Simulation summary

Task: estimate the r²SCAN result for CuAu-ordered InCuS₂ (remark: signs depend on the cell's orientation).
Answer: piezoelectric polarisation per unit strain, e15 -0.34 C/m2 and piezoelectric polarisation per unit strain, e31 -0.15 C/m2

Q: What does PBEsol give for cubic BN (F4̄3m) ((110) in-plane biaxial strain of +1.6%)?
A: The volume is 6.0 Å^3/atom.
When unstrained BN (F-43m) is measured, the volume is 5.91 Å³/atom (diffraction).